DFT results

rhombohedral C3GaNb2Ti in R3m, no. 160 by PBEsol+DMFT → electronic heat capacity coefficient γ 17.136 mJ/(mol K²)
tetragonal Pd3Zn2Zr in P4/mmm, no. 123 by r²SCAN → energy above hull 58 meV/atom, cohesive energy 4.10 eV/atom, states at Fermi level 0.38 per eV per atom, unenhanced Sommerfeld coefficient 5.40 mJ/(mol K²), density 9.78 g/cm³
monoclinic Ir4Ni3V2 in C2/m, no. 12 by r²SCAN → energy above hull 66 meV/atom, cohesive energy 6.08 eV/atom, states at Fermi level 0.93 per eV per atom, unenhanced Sommerfeld coefficient 19.62 mJ/(mol K²), density 15.15 g/cm³, formation energy with spin-orbit coupling -0.334 eV/atom
NASICON-type lithium titanium phosphate (LiTi2(PO4)3) by r²SCAN → vibrational entropy (50 K) 18 J/(mol K), vibrational entropy (100 K) 70 J/(mol K), vibrational entropy (200 K) 185 J/(mol K), vibrational entropy (298 K) 290 J/(mol K), vibrational entropy (600 K) 529 J/(mol K), vibrational entropy (1000 K) 738 J/(mol K)
hexagonal tungsten diboride (WB2) in P63/mmc, no. 194 by a learned potential, harmonic, at constant volume, without any electrons' part, on a structure that the potential relaxed and DFT didn't → harmonic heat capacity at 298 K by a learned potential 47.1 J/(mol K)
tetragonal HfMnRhZr in P4mm, no. 99 by r²SCAN → energy above hull 50 meV/atom, cohesive energy 5.67 eV/atom, states at Fermi level 0.21 per eV per atom, unenhanced Sommerfeld coefficient 2.00 mJ/(mol K²), density 10.75 g/cm³, formation energy with spin-orbit coupling -0.492 eV/atom
triclinic GeLi2O4Rb2 in P-1, no. 2 by r²SCAN → vibrational entropy (50 K) 27.9 J/(mol K), vibrational entropy (100 K) 73.8 J/(mol K), vibrational entropy (200 K) 153.9 J/(mol K), vibrational entropy (298 K) 218.7 J/(mol K), vibrational entropy (600 K) 354.6 J/(mol K), vibrational entropy (1000 K) 464.4 J/(mol K)
tetragonal Cu2F8Sr in I-4, no. 82 by r²SCAN → isochoric heat capacity (50 K) 63 J/(mol K), isochoric heat capacity (100 K) 123 J/(mol K), isochoric heat capacity (200 K) 191 J/(mol K), isochoric heat capacity (298 K) 226 J/(mol K), isochoric heat capacity (600 K) 260 J/(mol K), isochoric heat capacity (1000 K) 268 J/(mol K)
ScNi4Au in F-43m by PET-OMat, by thermodynamic integration → melting point by a universal potential 1391 K, heat of fusion by a universal potential 137.4 kJ/mol, change of volume on melting by a universal potential 6.7 %
orthorhombic In4Pd2Sc5 in Pbam, no. 55 by r²SCAN → energy above hull 0.0 meV/atom, cohesive energy 4.19 eV/atom, states at Fermi level 0.47 per eV per atom, unenhanced Sommerfeld coefficient 12.2 mJ/(mol K²), density 6.52 g/cm³
triclinic Li6O6Tc in P-1, no. 2 by r²SCAN → energy above hull 60 meV/atom, cohesive energy 4.46 eV/atom, states at Fermi level 0.10 per eV per atom, unenhanced Sommerfeld coefficient 3.0 mJ/(mol K²), density 3.15 g/cm³
monoclinic Ag2GeIn in P21/m, no. 11 by PET-MAD, harmonic, on a structure that the potential relaxed and DFT didn't → ratio of the lowest phonon gap's upper edge to its lower (1 if there is no gap) by a learned potential 1, zero-point energy by a learned potential 21.4 meV per atom, vibrational entropy at 298 K by a learned potential 174.8 J/(mol K)
hexagonal BiCa3N in P63/mmc, no. 194 by r2SCAN+rVV10 → vibrational entropy (50 K) 21.5 J/(mol K), vibrational entropy (100 K) 57.0 J/(mol K), vibrational entropy (200 K) 116.0 J/(mol K), vibrational entropy (298 K) 158.5 J/(mol K), vibrational entropy (600 K) 240.5 J/(mol K), vibrational entropy (1000 K) 303.0 J/(mol K)
monoclinic Au3Cu6Zn in P21/m, no. 11 by r²SCAN → energy above hull 24 meV/atom, cohesive energy 3.57 eV/atom, states at Fermi level 0.28 per eV per atom, unenhanced Sommerfeld coefficient 6.5 mJ/(mol K²), density 12.71 g/cm³, formation energy with spin-orbit coupling -0.066 eV/atom
tetragonal CaNNi2Si2 in I4/mmm, no. 139 by PBEsol+DMFT → electronic heat capacity coefficient γ 4.722 mJ/(mol K²)
cubic CaCoZn3 in Pm-3m, no. 221 by PBEsol+DMFT → electronic heat capacity coefficient γ 5.745 mJ/(mol K²)
trigonal C3Ge2N3Zr8 in P-3m1, no. 164 by r²SCAN → energy above hull 82 meV/atom, cohesive energy 6.94 eV/atom, states at Fermi level 0.31 per eV per atom, unenhanced Sommerfeld coefficient 11.8 mJ/(mol K²), density 6.88 g/cm³
AlB2-type niobium diboride in P6/mmm, no. 191 by PBEsol with the coupling to phonons → Sommerfeld coefficient γ 4.06 mJ/(mol K²) [experimental value: Sommerfeld coefficient 2.22 mJ/(mol K²) (roughly, below 10 K, by relaxation calorimetry, on a polycrystal)]
orthorhombic Pt3Sc2Si2 in Pbam, no. 55 by r²SCAN → energy above hull 0.0 meV/atom, cohesive energy 6.19 eV/atom, states at Fermi level 0.17 per eV per atom, unenhanced Sommerfeld coefficient 2.73 mJ/(mol K²), density 10.82 g/cm³, formation energy with spin-orbit coupling -1.259 eV/atom
tetragonal AgSn4Te5 in I4/mmm, no. 139 by r2SCAN+rVV10 → energy above hull 31 meV/atom, cohesive energy 3.18 eV/atom, states at Fermi level 0.42 per eV per atom, unenhanced Sommerfeld coefficient 9.9 mJ/(mol K²), density 6.77 g/cm³, formation energy with spin-orbit coupling -0.212 eV/atom
orthorhombic Cu6Pd6Y in Immm, no. 71 by r²SCAN → energy above hull 2 meV/atom, cohesive energy 4.35 eV/atom, states at Fermi level 0.32 per eV per atom, unenhanced Sommerfeld coefficient 9.8 mJ/(mol K²), density 9.96 g/cm³
orthorhombic nickel selenate (NiSeO4) in Cmcm, no. 63 by r2SCAN+U → isochoric heat capacity (50 K) 13.8 J/(mol K), isochoric heat capacity (100 K) 43.8 J/(mol K), isochoric heat capacity (200 K) 85.8 J/(mol K), isochoric heat capacity (298 K) 108.0 J/(mol K), isochoric heat capacity (600 K) 135.0 J/(mol K), isochoric heat capacity (1000 K) 144.0 J/(mol K)
tetragonal Ta5V in P4/mmm, no. 123 by PBEsol+DMFT → electronic heat capacity coefficient γ 24.132 mJ/(mol K²)
triclinic Ag5Al2 in P-1, no. 2 by r²SCAN → energy above hull 26 meV/atom, cohesive energy 3.11 eV/atom, states at Fermi level 0.25 per eV per atom, unenhanced Sommerfeld coefficient 4.13 mJ/(mol K²), density 8.48 g/cm³